DFT results

crystal; symmetry; case; functional; result; experimental value
hcp Ru; P63/mmc; +0.75% uniaxial strain along [11-20]; LAK; mean atomic volume 14.1 A^3/atom; unstrained Ru (P63/mmc): volume 13.57 Å³/atom (diffraction)
Bi2Ge3Te6; R-3m; -; r2SCAN+rVV10; "number of electrons in occupied 6s states per Bi atom 2.0; centroid of the occupied Bi 6s PDOS (E_VBM = 0) -11.04 eV; number of electrons in occupied 6p states per Bi atom 2.6; number of electrons in occupied 4s states per Ge atom 1.9; centroid of the occupied Ge 4s PDOS (E_VBM = 0) -7.30 eV; number of electrons in occupied 4p states per Ge atom 2.1"; -
orthorhombic ZrSi2(010)/tetragonal ZrSiSe(001); -; -; r2SCAN+rVV10; "interfacial work of separation 2.35 J/m2; minimum atom–atom distance between film and substrate 2.79 angstrom; contact potential difference -1.46 eV"; -
huntite-type terbium aluminum borate; -; T = 600 K; r2SCAN meta-GGA; "size of cubic forces relative to harmonic forces in per cent for classical thermal motion 16; percentage contribution of four-phonon processes to the scattering of heat-carrying phonons 15; off-diagonal contribution to lattice thermal conductivity in percent 21"; -